Simulation summary

| compound | space group | case | method | remark | result | experimental value |
|---|---|---|---|---|---|---|
| BaHfSe3 | Amm2 | - | GGA-PBEsol | doubtful: the gap is so narrow that the bands may be inverted | directional harmonic mean hole mass ⟨1/mh*⟩⁻¹ 0.441 m0 | - |
| anatase-type stannic oxide | No. 141 | - | r²SCAN | - | a-axis length 4.005 Å; unit-cell parameter c 10.23 Å | - |
| Dy3O4Br | Cmcm | - | r²SCAN | 4f levels left out | E above hull 0.0 meV per atom; volumetric mass density 7.62 g/cm3 | - |
| MgRh6SiAs3 | No. 187 | - | r²SCAN | - | spectral reflectance R(λ) at 450 nm 47 %; spectral reflectance R(λ) at 550 nm 48 %; spectral reflectance R(λ) at 633 nm 50 %; spectral reflectance R(λ) at 650 nm 51 % | - |
| rhombohedral alite (tricalcium silicate) | - | absolute temperature 300 K | r²SCAN | - | lattice thermal conductivity κL in the a direction 2.9 W m-1 K-1; κ_lat (b axis) 2.9 W m-1 K-1; lattice part of the thermal conductivity along c 2.6 W m-1 K-1 | - |
| Sr2IrCu | No. 160 | - | r2SCAN+rVV10 | metallic, and in good metals electrons carry most of the heat | bulk modulus divided by modulus of rigidity 2.42; longitudinal elastic wave velocity (vl) 2.91 km s⁻¹; transverse speed of sound 1.50 km s⁻¹; average sound velocity 1.68 km s⁻¹; Debye temperature (ΘD) 161 K; κ_min 0.34 W m-1 K-1 | - |
| Na(H3PO4)(HSO4) | No. 4 | - | r2SCAN+rVV10 | - | √⟨u²⟩ per Cartesian component for Na at 298 K 0.148 Å; √⟨u²⟩ per Cartesian component for H at 298 K 0.179 Å; √⟨u²⟩ per Cartesian component for P at 298 K 0.117 Å; √⟨u²⟩ per Cartesian component for S at 298 K 0.113 Å; √⟨u²⟩ per Cartesian component for O at 298 K 0.147 Å | - |
| RuIn3 | P42/mnm | temperature: 300 | Boltzmann equation in PET-MAD, on a structure that the potential relaxed and DFT didn't | - | coherence fraction κC/κL at 300 K (MLIP, BTE) 4.84 %; four-phonon scattering fraction for heat-carrying phonons at 300 K (BTE, MLIP) 4.6 %; phonon mean free path at 50% cumulative lattice thermal conductivity at 300 K (BTE, machine-learning potential) 45.3 nm; lattice thermal conductivity κa at 300 K (Boltzmann transport, ML potential) 4.23 W m-1 K-1; lattice thermal conductivity κb at 300 K from BTE calculations with an ML potential 4.23 W m-1 K-1; lattice contribution to the c-axis thermal conductivity at 300 K from Boltzmann transport theory with a machine learning potential (MLP) 3.65 W m-1 K-1 | thermal conductivity = 2 W/(m K) (polycrystal, 290 K, steady state), thermal conductivity = 5.5 W/(m K) (300 K, less the electrons' part, lattice part) |